Simulation summary

[r2SCAN+rVV10] Cs2HgI4 in P21/m: calculated bandgap = 2.23 eV
[HSE06@PBE] AlSb in F-43m: calculated bandgap = 1.72 eV [experiment: band gap = 1.58 eV (sphalerite, 300 K, indirect)]
[DD-r2SCANH] B3O4F in Fdd2, no. 43: calculated bandgap = 11.45 eV
[PBE] Rh3CaB2 in P6/mmm, no. 191: calculated bandgap = 0.00 eV
[HSE06] ZnAs2 in P21/c, no. 14: calculated bandgap = 0.94 eV [experiment: band gap = 1.05 eV (monoclinic, exciton optical spectroscopy)]
[HSE06] Tl3SrBr5 in P41: calculated bandgap = 3.92 eV
[r2SCAN] PtAgO3 in Fd-3m, no. 227: calculated bandgap = 0.00 eV
[PBEsol] Ga2PAs in P-4m2, no. 115, keeping the In2PAs lattice: calculated bandgap = 0.00 eV [experiment: unstrained Ga2PAs (alloy, F-43m): band gap = 2.0 eV (300 K)]